DFT results

Task: estimate the AFQMC on the volume (with the RPA's size correction) result for cubic BAs (F-43m).
Answer: bulk modulus from auxiliary-field quantum Monte Carlo 147.4 GPa, AFQMC equilibrium volume 13.64 Å3/atom and relative AFQMC correction to the equilibrium volume -0.3 %
When BAs (F-43m) is measured, the bulk modulus is 148 GPa (zinc blende) and the volume is 13.63 Å³/atom (diffraction).